First-principles data

Formula; Symmetry; Case; lab value; Functional; Result
fergusonite LaNbO4; C2/c; +1.6% uniaxial strain along [001]; unstrained LaNbO4 (monoclinic fergusonite, C2/c): band gap 4.35 eV (powder, UV-vis diffuse reflectance); HSE06; calculated minimum vertical band gap 5.575 eV
CeGaSbO6; P-31c; -; -; r²SCAN + SOC; "hole-band spin splitting 0.00 meV; linear-in-k valence-band spin-splitting parameter 0.00 eV Å; SOC-induced conduction-band spin splitting 0.00 meV; spin-splitting coefficient αCB 0.00 eV Å"
RbLuZnO3; Cmcm; -; -; r²SCAN + SOC; "hole-band spin splitting 0.00 meV; linear-in-k valence-band spin-splitting parameter 0.00 eV Å; SOC-induced conduction-band spin splitting 0.00 meV; spin-splitting coefficient αCB 0.00 eV Å"
ZrPd4Sb; Cmmm; -; -; r2SCAN; "reflectance at a wavelength of 450 nm 50 %; reflectance at a wavelength of 550 nm 49 %; reflectance at a wavelength of 633 nm 51 %; reflectance at a wavelength of 650 nm 51 %"
Cu8SnS8; P-4m2; -; -; r2SCAN; "width of the photon-energy range with hyperbolic dispersion 0.00 eV; average interband contribution to Im(ε) in the 800–2500 nm range 9.1"
K3BSb2; C2/c; -; -; PBEsol; average electron effective mass 0.73 m_e
BaNb2O4; Pbcm; -; -; HSE06; calculated band gap 1.46 eV
NiAu14Sn; Amm2; -; -; r2SCAN; "average partial charge on nickel by Bader partitioning 0.27 e; average partial charge on gold by Bader partitioning -0.08 e; average partial charge on tin by Bader partitioning 0.86 e"